The atomic electron affinity of the hydrogen atom is 0.75 eV. What is the atomic electron affinity of titanium? It is 0.076 eV. Krypton has no positive atomic electron affinity: its atomic anion is unbound. The atomic electron affinity of the palladium atom is 0.56 eV. Rubidium's atomic electron affinity is 0.49 eV. Osmium's atomic electron affinity is 1.08 eV.